Calculated properties

Within DFT-HSE06, Cs2TlVOF5 (space group I4mm) is found to have a largest sphere-integrated V moment magnitude of 0.74 μB.
Within DFT-r2SCAN, monoclinic HfRh2Pt8 (space group C2/m) is found to have a Hf 5d partial density of states at the Fermi level per eV per Hf atom of 0.20, a Rh 4d partial density of states at the Fermi level per eV per Rh atom of 1.71 and a Pt 5d partial density of states at the Fermi level per eV per Pt atom of 0.89.
Within r2SCAN+rVV10, monoclinic Co3IrSe8 (space group C2/m) is found to have a shortest Co–Se distance of 2.36 Å and a shortest Ir–Se distance of 2.45 Å.
Within GW (G₀W₀@r2SCAN), cubic LiBa4Sb3O12 (space group Im-3m) is found to have a QP renormalization factor Z_VBM of 0.76, a quasiparticle weight at the conduction band minimum of 0.82 and a computed E_gap with SO coupling of 4.03 eV.
Sc3SnC (space group Pm-3m) was studied in DFT-PBEsol, where its mean density of states in a window of roughly ±0.2 eV centred on EF equals 0.489 states/eV per atom, its unscreened plasma energy averaged over polarisation directions equals 3.000 eV and its ρ0λ averaged over transport directions equals 19.35 10⁻¹⁶ Ω m².
monoclinic Ta2Te3 (space group C2/m) was studied in r2SCAN+rVV10, where its avg. on-site spring constant k of Ta equals 194 N/m and its avg. on-site spring constant k of Te equals 138 N/m.
monolayer SnS2 on an In (101) electrode was studied in r2SCAN+rVV10, where its ideal work of separation (unrelaxed) equals 0.580 J m-2, its interlayer spacing at the contact equals 2.737 Å, its work function Φ of the contact equals 3.940 eV and its change in vacuum level upon adsorption of the 2D material equals 1.149 eV.
Within HSE06+D3, cubic MgTe (space group F-43m) is found to have a mean atomic volume of 32.1 Å^3/atom. In experiments on MgTe (P63mc), the volume is 33.00 Å³/atom (diffraction).
Within PET-OMat-S (machine-learned potential), hexagonal Ni2Ge (space group P6_3/mmc) is found to have a lowest optical-branch frequency at the BZ center (negative for an imaginary mode) of 91.98 cm^-1.
Within HISS, trigonal ordered ZnS0.5Te0.5 (space group P3m1) ((11-20)-plane biaxial strain: -1.2%) is found to have a mean atomic volume of 23.5 Å^3/atom.
orthorhombic LiAg3O2 (space group Ibam) was studied in DFT-r2SCAN, where its EFG Vzz (Li) equals -0.186 ×10²¹ V/m², its (Vxx − Vyy)/Vzz at the Li site equals 0.27, its unsigned quadrupole coupling constant (QCC) of Li equals 0.180 MHz, its Li NQR frequency ν_NQR (highest line) equals 0.091 MHz, its EFG Vzz (O) equals 2.20 ×10²¹ V/m² and its (Vxx − Vyy)/Vzz at the O site equals 0.20.
tetragonal Mg2Au2Bi (space group P4/mbm) was studied in DFT-r2SCAN, where its hyperbolic spectral bandwidth Δ(ħω) equals 0.00 eV and its interband ε2 averaged over 800–2500 nm equals 34.
Within DFT-r2SCAN, TeO3 (space group Pnna) (at 600 K) is found to have a lattice thermal conductivity κL in the a direction of 10 W/m·K, a lattice thermal conductivity along [010] of 8.6 W/m·K and a lattice part of the thermal conductivity along c of 9.2 W/m·K.
rhombohedral Sr2CuAl (space group R3m) was studied in r2SCAN+rVV10, where its ΔEf equals -0.12 eV per atom.
monoclinic Sc4Hf2C3S3 (space group C2/c) was studied in DFT-r2SCAN, where its mean Bader effective charge QB of Sc equals 1.72 e, its mean Bader effective charge QB of Hf equals 1.99 e, its mean Bader effective charge QB of C equals -2.21 e and its mean Bader effective charge QB of S equals -1.41 e.
Within DFT-r2SCAN, Cu6MnTaSe8 (space group F-43m) is found to have an EFG Vzz (Cu) of 0.85 ×10²¹ V/m², a (Vxx − Vyy)/Vzz at the Cu site of 0.69, an unsigned quadrupole coupling constant (QCC) of Cu of 4.54 MHz, a Cu NQR frequency ν_NQR (highest line) of 2.44 MHz, an EFG Vzz (Mn) of -0.02 ×10²¹ V/m² and a (Vxx − Vyy)/Vzz at the Mn site of 0.00.
Sr2InBi5 (space group I4/mmm) was studied in DFT-r2SCAN, where its mean density of states in a window of roughly ±0.2 eV centred on EF equals 0.549 states/eV per atom.
tetragonal Sm5Mg14Bi5 (space group P4/mmm) was studied in DFT-r2SCAN (remark: 4f moments left out), where its magnetic moment equals 0.00 μB/atom.
Within DFT-r2SCAN, orthorhombic MgCoSn (space group Pnma) is found to have a max. atomic-sphere spin moment ms of 1.10 μB and an altermagnetic stabilisation energy, min E_other − min EAM of -23 meV per magnetic atom.
Within DFT-r2SCAN, tetragonal Zr2Pd2AlBi (space group I-42d) is found to have a ΔEf of -0.72 eV per atom.
monoclinic K2Re3S6 (space group C2/c) was studied in DFT-r2SCAN, where its avg. Bader vol. (K) equals 20.9 Å³, its avg. Bader vol. (Re) equals 13.4 Å³ and its avg. Bader vol. (S) equals 26.5 Å³.
Within DFT-HSE06, the (100) surface of okayamalite (Ca2SiB2O7) (outermost layer O, subsurface Ca, from the bulk band edges) is found to have a surface electron affinity of -0.59 eV.
the (100) cubic TiMnIrGe surface (space group F-43m) (outermost layer a half layer of MnIr, subsurface TiGe, from the bulk band edges) was studied in DFT-HSE06, where its valence band maximum below the vacuum level equals 3.66 eV.
Within DFT-r2SCAN, La4O5 (space group R-3m) is found to have a computed band gap of 0.00 eV.